First-principles data

| formula | space group | case | theory | result | observed |
|---|---|---|---|---|---|
| tetragonal PbSiGe<sub>2</sub> | P-4m2, no. 115 | - | DFT (PBEsol) | lowest Γ-point phonon frequency excluding acoustic modes (imaginary reported as negative) 50.20 1/cm; linear CTE α<sub>avg</sub> (300 K) 5.677 10⁻⁶/K; mean Gruneisen parameter ⟨γ⟩ (300 K) 0.641; molar heat capacity at constant pressure and 300 K 93.00 J/(mol K); entropy at 298.15 K 145.00 J/(mol K) | - |
| Ru | - | external pressure of 3 GPa | PET-OMAD-S (machine-learned potential) | lowest Γ-point phonon frequency excluding acoustic modes (imaginary reported as negative) 210.0 1/cm; linear CTE α<sub>avg</sub> (300 K) 5.626 10⁻⁶/K; α<sub>⊥c</sub>(300 K) 3.962 10⁻⁶/K; linear thermal expansion coefficient parallel to the c axis at 300 K 8.955 10⁻⁶/K; mean Gruneisen parameter ⟨γ⟩ (300 K) 1.978; molar heat capacity at constant pressure and 300 K 23.11 J/(mol K) | Ru (P63/mmc) at ambient pressure: linear thermal expansion coefficient = 6.4 10⁻⁶/K (polycrystal, 298 K, CRC Handbook value); Ru (hcp, P63/mmc) at ambient pressure: linear thermal expansion coefficient = 6.7 10⁻⁶/K (in the basal plane, 300 K), heat capacity = 24.2 J/(mol K) (293 K); Ru (hexagonal, P63/mmc) at ambient pressure: linear thermal expansion coefficient = 8.8 10⁻⁶/K (along c, 323 K) |
| rhombohedral Ca<sub>2</sub>N | R-3m, no. 166 | - | PET-OMAD-S (machine-learned potential) | lowest Γ-point phonon frequency excluding acoustic modes (imaginary reported as negative) 178.2 1/cm; linear CTE α<sub>avg</sub> (300 K) 4.829 10⁻⁶/K; mean Gruneisen parameter ⟨γ⟩ (300 K) 0.080; molar heat capacity at constant pressure and 300 K 65.67 J/(mol K); entropy at 298.15 K 73.23 J/(mol K) | - |
| epsilon-ZrH<sub>2</sub> | I4/mmm, no. 139 | - | DFT (PBEsol) | lowest Γ-point phonon frequency excluding acoustic modes (imaginary reported as negative) 1069 1/cm; linear CTE α<sub>avg</sub> (300 K) 5.362 10⁻⁶/K; mean Gruneisen parameter ⟨γ⟩ (300 K) 1.217; molar heat capacity at constant pressure and 300 K 29.679 J/(mol K); entropy at 298.15 K 33.84 J/(mol K) | linear thermal expansion coefficient = 9.3 10⁻⁶/K (polycrystal, 297 to 573 K, X-ray diffraction), heat capacity = 31 J/(mol K) (single crystal, 298 K), standard entropy = 35 J/(mol K) (single crystal, 298 K) |
| tetragonal Cd<sub>3</sub>STe<sub>2</sub> | I-4m2, no. 119 | - | DFT (PBEsol) | lowest Γ-point phonon frequency excluding acoustic modes (imaginary reported as negative) 30.45 1/cm; linear CTE α<sub>avg</sub> (300 K) 4.486 10⁻⁶/K; mean Gruneisen parameter ⟨γ⟩ (300 K) 0.487; molar heat capacity at constant pressure and 300 K 144.48 J/(mol K); entropy at 298.15 K 264.54 J/(mol K) | - |
| tetragonal In<sub>2</sub>GaP<sub>2</sub>As | I-4m2, no. 119 | - | PET-OMAD-S (machine-learned potential) | lowest Γ-point phonon frequency excluding acoustic modes (imaginary reported as negative) 52.84 1/cm; linear CTE α<sub>avg</sub> (300 K) 5.054 10⁻⁶/K; mean Gruneisen parameter ⟨γ⟩ (300 K) 0.629; molar heat capacity at constant pressure and 300 K 137.70 J/(mol K); entropy at 298.15 K 198.60 J/(mol K) | - |
| BaGaSnH | P3m1 | - | DFT (PBEsol) | lowest Γ-point phonon frequency excluding acoustic modes (imaginary reported as negative) 95.57 1/cm; linear CTE α<sub>avg</sub> (300 K) 14.32 10⁻⁶/K; α<sub>⊥c</sub>(300 K) 11.12 10⁻⁶/K; linear thermal expansion coefficient parallel to the c axis at 300 K 20.72 10⁻⁶/K; mean Gruneisen parameter ⟨γ⟩ (300 K) 1.181; molar heat capacity at constant pressure and 300 K 80.84 J/(mol K) | - |
| rhombohedral NaBiSe<sub>2</sub> | R-3m, no. 166 | - | DFT (PBEsol) | lowest Γ-point phonon frequency excluding acoustic modes (imaginary reported as negative) 78.24 1/cm; linear CTE α<sub>avg</sub> (300 K) 20.86 10⁻⁶/K; mean Gruneisen parameter ⟨γ⟩ (300 K) 1.508; molar heat capacity at constant pressure and 300 K 100.00 J/(mol K); entropy at 298.15 K 172.96 J/(mol K) | - |
| scheelite-type BaMoO<sub>4</sub> | - | external pressure of 12 GPa | PET-OMAD-S (machine-learned potential) | lowest Γ-point phonon frequency excluding acoustic modes (imaginary reported as negative) 57.73 1/cm; linear CTE α<sub>avg</sub> (300 K) 6.288 10⁻⁶/K; mean Gruneisen parameter ⟨γ⟩ (300 K) 0.919; molar heat capacity at constant pressure and 300 K 114.12 J/(mol K); entropy at 298.15 K 135.84 J/(mol K) | BaMoO4 (I41/a) at ambient pressure: linear thermal expansion coefficient = 8.53 10⁻⁶/K (powder, 298 to 1273 K, high-temperature X-ray diffraction), heat capacity = 114.7 J/(mol K) (298 K), standard entropy = 152.7 J/(mol K) (298.15 K, low-temperature calorimetry) |
| D022 NbAl<sub>3</sub> | - | - | DFT (PBEsol) | lowest Γ-point phonon frequency excluding acoustic modes (imaginary reported as negative) 174.4 1/cm; linear CTE α<sub>avg</sub> (300 K) 8.720 10⁻⁶/K; α<sub>⊥c</sub>(300 K) 8.161 10⁻⁶/K; linear thermal expansion coefficient parallel to the c axis at 300 K 9.836 10⁻⁶/K; mean Gruneisen parameter ⟨γ⟩ (300 K) 1.509; molar heat capacity at constant pressure and 300 K 88.48 J/(mol K) | - |
| SrAs | P-62m | - | DFT (PBEsol) | lowest Γ-point phonon frequency excluding acoustic modes (imaginary reported as negative) 87.51 1/cm; linear CTE α<sub>avg</sub> (300 K) 13.06 10⁻⁶/K; mean Gruneisen parameter ⟨γ⟩ (300 K) 1.270; molar heat capacity at constant pressure and 300 K 49.16 J/(mol K); entropy at 298.15 K 80.56 J/(mol K) | - |
| monoclinic InTaO<sub>4</sub> | - | - | DFT (PBEsol) | lowest Γ-point phonon frequency excluding acoustic modes (imaginary reported as negative) 106.2 1/cm; linear CTE α<sub>avg</sub> (300 K) 3.899 10⁻⁶/K; mean Gruneisen parameter ⟨γ⟩ (300 K) 0.809; molar heat capacity at constant pressure and 300 K 114.66 J/(mol K); entropy at 298.15 K 117.84 J/(mol K) | - |
| TiMo2 | I4/mmm | - | DFT (PBEsol) | lowest Γ-point phonon frequency excluding acoustic modes (imaginary reported as negative) 224.1 1/cm; linear CTE α<sub>avg</sub> (300 K) 6.112 10⁻⁶/K; α<sub>⊥c</sub>(300 K) 7.021 10⁻⁶/K; linear thermal expansion coefficient parallel to the c axis at 300 K 4.293 10⁻⁶/K; mean Gruneisen parameter ⟨γ⟩ (300 K) 1.514; molar heat capacity at constant pressure and 300 K 71.07 J/(mol K) | - |
| full-Heusler LuPd<sub>2</sub>Sn | - | - | DFT (PBEsol) | lowest Γ-point phonon frequency excluding acoustic modes (imaginary reported as negative) 78.56 1/cm; linear CTE α<sub>avg</sub> (300 K) 15.92 10⁻⁶/K; mean Gruneisen parameter ⟨γ⟩ (300 K) 2.811; molar heat capacity at constant pressure and 300 K 102.84 J/(mol K); entropy at 298.15 K 183.80 J/(mol K) | - |
| A15 W3Si | Pm-3n | - | PET-OMAD-S (machine-learned potential) | lowest Γ-point phonon frequency excluding acoustic modes (imaginary reported as negative) 106.5 1/cm; linear CTE α<sub>avg</sub> (300 K) 5.791 10⁻⁶/K; mean Gruneisen parameter ⟨γ⟩ (300 K) 1.810; molar heat capacity at constant pressure and 300 K 92.88 J/(mol K); entropy at 298.15 K 121.68 J/(mol K) | - |
| TiPtSi | F-43m | - | PET-OMAD-S (machine-learned potential) | lowest Γ-point phonon frequency excluding acoustic modes (imaginary reported as negative) 254.4 1/cm; linear CTE α<sub>avg</sub> (300 K) 6.437 10⁻⁶/K; mean Gruneisen parameter ⟨γ⟩ (300 K) 1.522; molar heat capacity at constant pressure and 300 K 67.20 J/(mol K); entropy at 298.15 K 80.10 J/(mol K) | - |
| defect chalcopyrite HgAl<sub>2</sub>Se<sub>4</sub> | - | - | DFT (PBEsol) | lowest Γ-point phonon frequency excluding acoustic modes (imaginary reported as negative) 50.06 1/cm; linear CTE α<sub>avg</sub> (300 K) 8.279 10⁻⁶/K; mean Gruneisen parameter ⟨γ⟩ (300 K) 0.602; molar heat capacity at constant pressure and 300 K 161.77 J/(mol K); entropy at 298.15 K 256.20 J/(mol K) | - |
| tetragonal NbWC | P4/nmm, no. 129 | - | DFT (PBEsol) | lowest Γ-point phonon frequency excluding acoustic modes (imaginary reported as negative) 109.2 1/cm; linear CTE α<sub>avg</sub> (300 K) 4.678 10⁻⁶/K; mean Gruneisen parameter ⟨γ⟩ (300 K) 1.581; molar heat capacity at constant pressure and 300 K 61.26 J/(mol K); entropy at 298.15 K 69.27 J/(mol K) | - |
| PdCdF6 | R-3 | - | PET-OMAD-S (machine-learned potential) | lowest Γ-point phonon frequency excluding acoustic modes (imaginary reported as negative) 114.0 1/cm; linear CTE α<sub>avg</sub> (300 K) 11.51 10⁻⁶/K; mean Gruneisen parameter ⟨γ⟩ (300 K) 0.352; molar heat capacity at constant pressure and 300 K 167.44 J/(mol K); entropy at 298.15 K 211.28 J/(mol K) | - |
| hexagonal K<sub>3</sub>Sb | - | - | PET-OMAD-S (machine-learned potential) | lowest Γ-point phonon frequency excluding acoustic modes (imaginary reported as negative) 35.28 1/cm; linear CTE α<sub>avg</sub> (300 K) 42.88 10⁻⁶/K; α<sub>⊥c</sub>(300 K) 36.46 10⁻⁶/K; linear thermal expansion coefficient parallel to the c axis at 300 K 55.70 10⁻⁶/K; mean Gruneisen parameter ⟨γ⟩ (300 K) 1.607; molar heat capacity at constant pressure and 300 K 104.40 J/(mol K) | - |
| half-Heusler ScNiSb | - | - | PET-OMAD-S (machine-learned potential) | lowest Γ-point phonon frequency excluding acoustic modes (imaginary reported as negative) 195.0 1/cm; linear CTE α<sub>avg</sub> (300 K) 10.75 10⁻⁶/K; mean Gruneisen parameter ⟨γ⟩ (300 K) 1.636; molar heat capacity at constant pressure and 300 K 71.07 J/(mol K); entropy at 298.15 K 92.55 J/(mol K) | - |
| orthorhombic CaGa | Cmcm, no. 63 | - | PET-OMAD-S (machine-learned potential) | lowest Γ-point phonon frequency excluding acoustic modes (imaginary reported as negative) 106.1 1/cm; linear CTE α<sub>avg</sub> (300 K) 24.52 10⁻⁶/K; mean Gruneisen parameter ⟨γ⟩ (300 K) 1.615; molar heat capacity at constant pressure and 300 K 49.82 J/(mol K); entropy at 298.15 K 77.24 J/(mol K) | - |
| cubic antiperovskite Ca<sub>3</sub>NSb | - | - | PET-OMAD-S (machine-learned potential) | lowest Γ-point phonon frequency excluding acoustic modes (imaginary reported as negative) 116.1 1/cm; linear CTE α<sub>avg</sub> (300 K) 12.71 10⁻⁶/K; mean Gruneisen parameter ⟨γ⟩ (300 K) 1.346; molar heat capacity at constant pressure and 300 K 114.90 J/(mol K); entropy at 298.15 K 151.60 J/(mol K) | - |
| 2H-AgInO<sub>2</sub> | P6<sub>3</sub>/mmc, no. 194 | - | PET-OMAD-S (machine-learned potential) | lowest Γ-point phonon frequency excluding acoustic modes (imaginary reported as negative) 26.96 1/cm; linear CTE α<sub>avg</sub> (300 K) 7.112 10⁻⁶/K; α<sub>⊥c</sub>(300 K) 10.19 10⁻⁶/K; linear thermal expansion coefficient parallel to the c axis at 300 K 0.952 10⁻⁶/K; mean Gruneisen parameter ⟨γ⟩ (300 K) 1.050; molar heat capacity at constant pressure and 300 K 83.28 J/(mol K) | - |
| AuCu3-type ScGa<sub>3</sub> | - | - | PET-OMAD-S (machine-learned potential) | lowest Γ-point phonon frequency excluding acoustic modes (imaginary reported as negative) 123.8 1/cm; linear CTE α<sub>avg</sub> (300 K) 18.90 10⁻⁶/K; mean Gruneisen parameter ⟨γ⟩ (300 K) 1.847; molar heat capacity at constant pressure and 300 K 98.16 J/(mol K); entropy at 298.15 K 142.68 J/(mol K) | - |
| Be | P63/mmc | at 1.5 GPa | DFT (PBEsol) | lowest Γ-point phonon frequency excluding acoustic modes (imaginary reported as negative) 472.5 1/cm; linear CTE α<sub>avg</sub> (300 K) 9.535 10⁻⁶/K; α<sub>⊥c</sub>(300 K) 10.50 10⁻⁶/K; linear thermal expansion coefficient parallel to the c axis at 300 K 7.598 10⁻⁶/K; mean Gruneisen parameter ⟨γ⟩ (300 K) 1.125; molar heat capacity at constant pressure and 300 K 15.48 J/(mol K) | Be (P63/mmc) at ambient pressure: linear thermal expansion coefficient = 11 10⁻⁶/K (along c, 291 to 593 K, X-ray diffraction), Grüneisen parameter = 1.17 (at normal volume (V/V0 = 1)), heat capacity = 16.4 J/(mol K) (298.15 K, evaluated compilation); Be (hexagonal, P63/mmc) at ambient pressure: linear thermal expansion coefficient = 12 10⁻⁶/K; Be (α, hcp, P63/mmc) at ambient pressure: linear thermal expansion coefficient = 12 10⁻⁶/K (in the basal plane, 293 K) |
| niccolite (NiAs) | - | external pressure of 8 GPa | DFT (PBEsol) | lowest Γ-point phonon frequency excluding acoustic modes (imaginary reported as negative) 135.5 1/cm; linear CTE α<sub>avg</sub> (300 K) 9.353 10⁻⁶/K; mean Gruneisen parameter ⟨γ⟩ (300 K) 1.824; molar heat capacity at constant pressure and 300 K 47.76 J/(mol K); entropy at 298.15 K 62.46 J/(mol K) | NiAs (P63/mmc) at ambient pressure: standard entropy = 45.4 J/(mol K) (298.15 K) |
| half-Heusler LiAlGe | - | - | DFT (PBEsol) | lowest Γ-point phonon frequency excluding acoustic modes (imaginary reported as negative) 292.6 1/cm; linear CTE α<sub>avg</sub> (300 K) 13.72 10⁻⁶/K; mean Gruneisen parameter ⟨γ⟩ (300 K) 1.196; molar heat capacity at constant pressure and 300 K 66.72 J/(mol K); entropy at 298.15 K 73.26 J/(mol K) | - |
| CaCu2Si2 | I4/mmm | - | PET-OMAD-S (machine-learned potential) | lowest Γ-point phonon frequency excluding acoustic modes (imaginary reported as negative) 118.1 1/cm; linear CTE α<sub>avg</sub> (300 K) 14.24 10⁻⁶/K; mean Gruneisen parameter ⟨γ⟩ (300 K) 1.714; molar heat capacity at constant pressure and 300 K 115.10 J/(mol K); entropy at 298.15 K 139.60 J/(mol K) | - |
| orthorhombic BaPd | Cmcm, no. 63 | - | DFT (PBEsol) | lowest Γ-point phonon frequency excluding acoustic modes (imaginary reported as negative) 64.32 1/cm; linear CTE α<sub>avg</sub> (300 K) 15.88 10⁻⁶/K; mean Gruneisen parameter ⟨γ⟩ (300 K) 1.206; molar heat capacity at constant pressure and 300 K 50.12 J/(mol K); entropy at 298.15 K 103.10 J/(mol K) | - |
| wurtzite InP | P6<sub>3</sub>mc, no. 186 | - | DFT (PBEsol) | lowest Γ-point phonon frequency excluding acoustic modes (imaginary reported as negative) 51.45 1/cm; linear CTE α<sub>avg</sub> (300 K) 4.239 10⁻⁶/K; α<sub>⊥c</sub>(300 K) 4.117 10⁻⁶/K; linear thermal expansion coefficient parallel to the c axis at 300 K 4.481 10⁻⁶/K; mean Gruneisen parameter ⟨γ⟩ (300 K) 0.571; molar heat capacity at constant pressure and 300 K 45.34 J/(mol K) | InP (F-43m): linear thermal expansion coefficient = 4.6 10⁻⁶/K (300 K), Grüneisen parameter = 0.6 (high-temperature value, thermal expansion); InP (cubic, F-43m): heat capacity = 44.6 J/(mol K) (273 K); InP (zincblende, F-43m): linear thermal expansion coefficient = 4.5 10⁻⁶/K (298 K) |
| beta-cristobalite-type GeO<sub>2</sub> | I-42d, no. 122 | - | DFT (PBEsol) | lowest Γ-point phonon frequency excluding acoustic modes (imaginary reported as negative) 140.3 1/cm; molar heat capacity at constant pressure and 300 K 53.40 J/(mol K); entropy at 298.15 K 59.22 J/(mol K) | GeO2 (phase not stated): heat capacity = 52.1 J/(mol K) (298 K), standard entropy = 40 J/(mol K) (298 K) |